Computed values

- AlPO4 (space group #20): HSE06, on the structure from r2SCAN+rVV10 high-frequency dielectric constant (HSE06) 2.20; vs measured: AlPO4 (P3221): electronic permittivity = 2.32 (in the basal plane, optical value quoted from Weber's handbook)
- NaCdF3 (space group #161): HSE06, on the structure from r2SCAN high-frequency dielectric constant (HSE06) 2.10
- Mg(BF4)F (space group #15): HSE06, on the structure from r2SCAN+rVV10 high-frequency dielectric constant (HSE06) 1.81
- BiMgO(BO3) (space group Pnma): HSE06, on the structure from r2SCAN+rVV10 high-frequency dielectric constant (HSE06) 3.60
- SrSnN2 (space group #166): HSE06, on the structure from r2SCAN+rVV10 high-frequency dielectric constant (HSE06) 6.73
- KBi(CO3)2 (space group #148): HSE06, on the structure from r2SCAN high-frequency dielectric constant (HSE06) 2.95